Crystal	Space group	Case	Functional	Result	observed
RuPo2	P-31m	-	r2SCAN+rVV10	density ρ 11.09 g/cc; decomposition energy ΔE_d (compound minus competing phases) 84 meV/atom; cohesive energy 3.84 eV atom⁻¹	-
hexagonal Rb3As	-	nonmagnetic calculation	GGA-PBE	density ρ 3.06 g/cc; cohesive energy 1.59 eV atom⁻¹; DOS at the Fermi level 0.06 per eV per atom	-
pavonite (AgBi3S5)	-	-	r2SCAN+D4	density ρ 6.73 g/cc; decomposition energy ΔE_d (compound minus competing phases) -3 meV/atom	density 6.8 g/cm³ (pavonite, synthetic)
SrZn5	P6/mmm	-	GGA-PBEsol	density ρ 6.463 g/cc; average nearest-neighbor distance ⟨d_NN⟩ 2.698 Å; lattice parameter along the a axis 5.424 Å; cell length c 4.180 Å; avg. 1NN shell distance (Zn site) 2.645 Å	a = 5.549, c = 4.283 Å (D2d)
CoO(OH)	Pca21	-	r2SCAN+rVV10	density ρ 5.64 g/cc; cohesive energy 4.54 eV atom⁻¹	CoO(OH) (R-3m): density 4.72 g/cm³
zirconium tin chloride (ZrSnCl2)	P-3m1	-	r2SCAN+rVV10	density ρ 4.85 g/cc; cohesive energy 4.44 eV atom⁻¹; DOS at the Fermi level 0.248 per eV per atom	-
chalcopyrite-type CuPN2	-	-	r2SCAN+rVV10	density ρ 5.36 g/cc; decomposition energy ΔE_d (compound minus competing phases) -14 meV/atom; cohesive energy 4.64 eV atom⁻¹	-
SrPt4B4	I4/m	-	r²SCAN	density ρ 12.17 g/cc; cohesive energy 5.95 eV atom⁻¹; DOS at the Fermi level 0.20 per eV per atom	-
niobium aluminum carbide (Nb5Al4C8)	R-3m	-	r²SCAN	density ρ 5.80 g/cc; decomposition energy ΔE_d (compound minus competing phases) 45 meV/atom; cohesive energy 6.74 eV atom⁻¹; DOS at the Fermi level 0.28 per eV per atom	-
Lu4PdGa12	Im-3m	-	r²SCAN	density ρ 9.02 g/cc; decomposition energy ΔE_d (compound minus competing phases) -20 meV/atom; cohesive energy 3.84 eV atom⁻¹; DOS at the Fermi level 0.16 per eV per atom	-
BaNiSn3	I4mm	-	r2SCAN+rVV10	density ρ 7.27 g/cc; cohesive energy 4.04 eV atom⁻¹; DOS at the Fermi level 0.374 per eV per atom	-
CuPt-ordered Ga2AsP	-	-	r2SCAN+rVV10	density ρ 4.79 g/cc; cohesive energy 3.64 eV atom⁻¹	-
CClOF3	Cm	-	rev-vdW-DF2	density ρ 1.80 g/cc; decomposition energy ΔE_d (compound minus competing phases) 137 meV/atom	-
UNb4N5	P63/mmc	-	r²SCAN	density ρ 9.92 g/cc; decomposition energy ΔE_d (compound minus competing phases) 70 meV/atom; cohesive energy 6.85 eV atom⁻¹; DOS at the Fermi level 0.38 per eV per atom	-
Ti4GeSiC2	P-6m2	-	r²SCAN	density ρ 5.02 g/cc; decomposition energy ΔE_d (compound minus competing phases) 38 meV/atom; cohesive energy 6.19 eV atom⁻¹; DOS at the Fermi level 0.38 per eV per atom	-
barium rhodium iridium phosphide (BaRhIrP2)	I-4m2	-	r²SCAN	density ρ 8.26 g/cc; decomposition energy ΔE_d (compound minus competing phases) 5 meV/atom; cohesive energy 5.32 eV atom⁻¹; DOS at the Fermi level 0.49 per eV per atom	-
intermetallic Zr2Pt3Zn	R-3m	-	r²SCAN	density ρ 13.52 g/cc; cohesive energy 5.84 eV atom⁻¹; DOS at the Fermi level 0.57 per eV per atom	-
Cs3Au3Se4	C2/m	-	r2SCAN+rVV10	density ρ 6.23 g/cc; decomposition energy ΔE_d (compound minus competing phases) 90 meV/atom; cohesive energy 3.17 eV atom⁻¹	-
potassium beryllium fluoride (K2BeF4)	Pnma	-	r2SCAN+rVV10	density ρ 2.78 g/cc; decomposition energy ΔE_d (compound minus competing phases) -35 meV/atom; cohesive energy 4.69 eV atom⁻¹	-
lanthanum cobalt oxide (LaCoO3)	Pnma	-	r²SCAN	density ρ 7.17 g/cc; decomposition energy ΔE_d (compound minus competing phases) -20 meV/atom; cohesive energy 5.99 eV atom⁻¹	LaCoO3 (R-3c): density 7280 kg/m³, or 7.28 g/cm³ (298 K, theoretical density from lattice constants)
ilmenite-type MnGeO3	R-3	-	r2SCAN+U	density ρ 5.57 g/cc; decomposition energy ΔE_d (compound minus competing phases) -11 meV/atom	MnGeO3 (orthopyroxene, Pbca): density 4.777 g/cm³ (calculated from lattice constants, X-ray diffraction)
sodium cobalt nickel arsenide (Na2Co3Ni9As7)	P-6	-	r²SCAN	density ρ 7.53 g/cc; decomposition energy ΔE_d (compound minus competing phases) 18 meV/atom; cohesive energy 4.03 eV atom⁻¹; DOS at the Fermi level 0.48 per eV per atom	-
intermetallic Ba3Ca3HgSn2	P-62m	-	GGA-PBE	density ρ 4.65 g/cc; decomposition energy ΔE_d (compound minus competing phases) 62 meV/atom; cohesive energy 2.52 eV atom⁻¹; DOS at the Fermi level 1.39 per eV per atom	-
Chevrel-phase BaMo6S8	-	-	r²SCAN	density ρ 5.33 g/cc; decomposition energy ΔE_d (compound minus competing phases) -12 meV/atom; cohesive energy 5.01 eV atom⁻¹; DOS at the Fermi level 0.20 per eV per atom	-
cesium gold selenide (CsAu5Se3)	Pmma	-	GGA-PBE	density ρ 7.14 g/cc; decomposition energy ΔE_d (compound minus competing phases) 26 meV/atom; cohesive energy 2.97 eV atom⁻¹	-
KIF2	R-3m	-	GGA-PBE	density ρ 3.07 g/cc; cohesive energy 2.99 eV atom⁻¹	-
radium nickel boride (RaNi12B6)	R-3m	-	r²SCAN	density ρ 8.24 g/cc; decomposition energy ΔE_d (compound minus competing phases) -8 meV/atom; cohesive energy 5.25 eV atom⁻¹; DOS at the Fermi level 0.45 per eV per atom	-
rubidium cobalt aluminum arsenide (RbCoAlAs2)	P42/mmc	-	r2SCAN+rVV10	density ρ 4.62 g/cc; decomposition energy ΔE_d (compound minus competing phases) 74 meV/atom; cohesive energy 3.61 eV atom⁻¹	-
Fe4O3Br6	R3m	-	GGA-PBE	density ρ 2.42 g/cc; decomposition energy ΔE_d (compound minus competing phases) 62 meV/atom; cohesive energy 3.60 eV atom⁻¹	-
GdPt3Si	P4mm	-	r²SCAN	density ρ 14.33 g/cc; decomposition energy ΔE_d (compound minus competing phases) -45 meV/atom; cohesive energy 6.29 eV atom⁻¹; DOS at the Fermi level 0.49 per eV per atom	-
NaSnAs	P63mc	-	GGA-PBEsol	density ρ 4.444 g/cc; average nearest-neighbor distance ⟨d_NN⟩ 2.807 Å; lattice parameter along the a axis 4.003 Å; cell length c 11.66 Å; ⟨d_NN⟩ (As site, 3-fold coordination) 2.692 Å	a = 4.015, c = 11.766 Å (single crystal, 300 K, single-crystal X-ray diffraction)
TiFeSb	F-43m	no spin	r2SCAN+rVV10	density ρ 7.39 g/cc; cohesive energy 4.44 eV atom⁻¹; DOS at the Fermi level 2.188 per eV per atom	-